Reported measurements

- ErInAu2 (Fm-3m, 16 atoms per cell, diffraction): volume of the unit cell (experimental) 323 Å³
- NdInCu2 (Fm-3m, Z = 4, diffraction): volume of the unit cell (experimental) 307 Å³